Within DFT (PBEsol), ordered AlP0.5As0.5 (space group P3m1) (ε_biax = +2.4% in the (0001) plane) is found to have a volume of 22.5 Å³ per atom.
Within rVV10, C7H4NiO2S7 (space group C2/c) is found to have a volume of 14.9 Å³ per atom. Measurements on it find a volume of 15.38 Å³/atom (diffraction).
rutile WO2 was studied in r2SCAN meta-GGA, where its volume equals 11.0 Å³ per atom. In the lab, WO2 (P21/c) shows a volume of 11.09 Å³/atom (diffraction).
CaYLi2Sn2 (space group P-3m1) was studied in HSE06 hybrid DFT, where its volume equals 24.4 Å³ per atom.
Within r2SCAN meta-GGA, La4PtAgAu2 (space group R-3m) is found to have a volume of 26.4 Å³ per atom.
Hf3Pd2Al3 (space group P-62m) (uniaxial [1-100] strain of -1%) was studied in r2SCAN-L, where its volume equals 18.2 Å³ per atom.
Within optB88-vdW, CoSi2 (space group I4/mcm) (at 6 GPa) is found to have a volume of 11.9 Å³ per atom. As measured, CoSi2 (Fm-3m) at ambient pressure has a volume of 12.87 Å³/atom (diffraction).
Within r2SCAN meta-GGA, MgZrMoO6 (space group P42nm) is found to have a volume of 11.6 Å³ per atom.
Na3As (space group Fm-3m) was studied in r2SCANh, where its volume equals 22.1 Å³ per atom. As measured, Na3As (P63/mmc) has a volume of 25.17 Å³/atom (diffraction).
Within r2SCAN+D4, sursassite (Mn2Al3Si3O11(OH)3) is found to have a volume of 9.0 Å³ per atom. Measurements on Mn2Al3Si3O11(OH)3 (P21/m) find a volume of 9.33 Å³/atom (diffraction).
Cu3Sn3S8 (space group R-3m) was studied in r2SCAN meta-GGA, where its volume equals 19.8 Å³ per atom.
Within r2SCAN+rVV10, Pt2ZrSe4 (space group C2/m) is found to have a volume of 21.8 Å³ per atom.
Within B3PW91, Au2HgSiS3Te (space group Cm) (+2.25% biaxial strain in the (001) plane) is found to have a volume of 27.8 Å³ per atom.
Within r2SCAN meta-GGA, La3Ge3Si2 (space group Cmcm) is found to have a volume of 24.2 Å³ per atom.
Within r2SCAN meta-GGA, FrPbF5 (space group Imma) is found to have a volume of 22.7 Å³ per atom.
Within r2SCAN meta-GGA, Pd5ZnIn4 (space group P4/mmm) is found to have a volume of 16.7 Å³ per atom.
Ag2CeN2 (space group P-3m1) was studied in r2SCAN+D3(BJ), where its volume equals 14.9 Å³ per atom.
V5CoSi2 (space group P-4m2) was studied in DFT (PBEsol), where its volume equals 12.1 Å³ per atom.
Within DFT (PBEsol), InGa5P3Sb3 (space group P3m1) is found to have a volume of 25.1 Å³ per atom.
Within MACE-MPA-0 (machine-learned potential), ScMn2Ga4 (space group I4/mmm) is found to have a volume of 15.4 Å³ per atom.
In3BN4 (space group P-6m2) was studied in r2SCAN meta-GGA, where its volume equals 13.5 Å³ per atom.
Within r2SCAN meta-GGA, Zr2NiCu3Si4 (space group P-4m2) is found to have a volume of 14.1 Å³ per atom.
Pd(IO3)2 (space group Pbca) was studied in optB88-vdW, where its volume equals 14.7 Å³ per atom. When Pd(IO3)2 (Pbca) is measured, the volume is 14.76 Å³/atom (293 K, diffraction).
Within r2SCAN meta-GGA, PdSi6 (space group Cmcm) is found to have a volume of 19.2 Å³ per atom.